DFT results

## BaCuSi in P-6m2
isotropic Eliashberg theory in PBEsol results
isotropic Migdal–Eliashberg critical temperature: 1.3 K

## GaMnFe₂ in R-3m
r2SCAN meta-GGA results
remark: the magnetic order is undecided
net magnetic moment μ: 2.1 μB/atom

## VFeCsSe₄ in I-4
HSE06 hybrid DFT results
HSE06 band gap: 1.45 eV

## BiHgO2Cl in Cmcm
HSE06 hybrid DFT results
calculated bandgap energy: 1.7 eV

## chalcopyrite lithium gallium telluride
GGA-PBEsol results
B_0: 30 GPa

## SnNa in P4/mmm, at the lattice parameters of NaBi
WC results
remark: doubtful: the k-mesh, or the interpolation on it, may be too coarse
N(E) within ~0.2 eV of E_F: 0.500 states/eV per atom

## Pb4Fe3O8Br in P4/mmm
r²SCAN+U results
cell volume per atom: 15 Å3/atom

## Cd₂SeTe in P3m1, -1.5% biaxial strain parallel to (0001)
r2SCAN meta-GGA results
remark: without LO-TO splitting
highest optical phonon frequency at Γ: 176 cm-1

## CsCl-type GaIr in Pm-3m
PET-OMAD-S (machine-learned potential) results
B_0: 220 GPa

## NaKH₂S₂ in Pm, -0.5% biaxial strain parallel to (001)
r2SCAN meta-GGA results
static ε_r: 11

## B₂AsSb in R3m, +1.5% biaxial strain parallel to (11-20)
GGA-PBEsol results
lowest optical phonon frequency at Γ (imaginary shown as negative): 110.7 cm-1
average lattice thermal conductivity at 300 K: 261.5 W m⁻¹ K⁻¹
lattice thermal conductivity perpendicular to the c axis at 300 K: 306.1 W m⁻¹ K⁻¹
lattice thermal conductivity κ_L along c at 300 K: 172.3 W m⁻¹ K⁻¹
average lattice thermal conductivity of the isotopically pure crystal at 300 K: 328.7 W m⁻¹ K⁻¹

## cubic cadmium sulfide in F-43m
DFT-LDA results
isotropic Poisson ratio (VRH): 0.377
polycrystalline P-wave velocity: 4.311 km/s
polycrystalline shear wave velocity: 1.918 km/s
elastic-constant Debye temperature T_D: 223.2 K
experiment: CdS (P63mc): Poisson's ratio 0.38, longitudinal speed of sound 4.5 km/s (300 K), transverse speed of sound 1.79 km/s; CdS (wurtzite, P63mc): Debye temperature 219 K (0 K)

## NaMg2RhPd2 in P4/mmm
phonons alone in r²SCAN, at 300 K results
electronic mean free path ℓ at T = 300 K calculated with r²SCAN: 37.6 nm

## WMoIrAg in Pmm2
r2SCAN meta-GGA results
formation enthalpy: 0.2 eV atom⁻¹

## SnInTe₂ in R-3m
r²SCAN+rVV10 results
net magnetic moment μ: 0.0 μB/atom

## In₄Pt₄Y₃ in Immm
GGA-PBE results
mass per unit volume: 10.27 g/cm³
energy above the convex hull of competing phases: 59 meV/atom
cohesive energy E_c: 4.86 eV atom⁻¹
density of states at the Fermi level: 0.54 per eV per atom

## Ga₆Al₂Te₃Se₃S₂ in Pm, under an applied pressure of 1.5 GPa
HSE06@PBE results
calculated bandgap energy: 1.4 eV

## lithium orthotantalate in I4/mmm
r2SCAN meta-GGA results
cell volume per atom: 9 Å3/atom
experiment: Li3TaO4 (C2/c): volume 9.43 Å³/atom (293 K, diffraction)

## Sn₃Pb₄Rh₃ in Im-3m
r2SCAN meta-GGA results
formation enthalpy: -0.2 eV atom⁻¹

## rutile tin dioxide in P4₂/mnm, under an applied pressure of 6 GPa
vdW-DF-cx results
calculated minimum vertical band gap: 0.560 eV
experiment: SnO2 (P42/mnm): band gap 3.6 eV (n-type)

## gadolinium chromate(V) in I4₁/amd
r²SCAN+U results
mass per unit volume: 5.56 g/cm³

## In6As3Sb2P in P31m
GGA-PBE results
remark: doubtful: it includes the strain energy of another functional's geometry
formation enthalpy: -0.2 eV atom⁻¹

## Sc₂SbS₃I₃ in P2₁/m
HSE06 hybrid DFT results
calculated smallest direct gap: 2.31 eV

## ZnCdGe₂O₆ in R3
r2SCAN meta-GGA results
average electron effective mass: 0.24 m_e